With PBEsol + SOC, we obtain for lead (Fm3̄m, No. 225) a superconducting gap spread of 18 %, a London penetration depth λ_L of 36 nm, a SC coherence length (ξ) of 86 nm, a phonon-enhanced Sommerfeld coefficient of 3.2 mJ/(K² mol of formula units), a density of states at the Fermi level for both spins of 0.53 per eV per atom and a free-carrier plasma frequency of 8.8 eV. In experiments on it, the Sommerfeld coefficient is 2.93 mJ/(mol K²) and the plasma energy is 7.36 eV (Drude fit by eye to infrared optical constants). Calculations on indium (I4/mmm, No. 139) with r2SCAN meta-GGA yield a superconducting gap spread of 36 %, a London penetration depth λ_L of 27 nm, a SC coherence length (ξ) of 230 nm, a phonon-enhanced Sommerfeld coefficient of 2.0 mJ/(K² mol of formula units), a density of states at the Fermi level for both spins of 0.40 per eV per atom and a free-carrier plasma frequency of 10.6 eV. Experimentally, In (I4/mmm) has a Sommerfeld coefficient of 1.69 mJ/(mol K²) (from the heat capacity) and a plasma energy of 10.9 eV (unrestricted Drude plus two-Lorentz fit).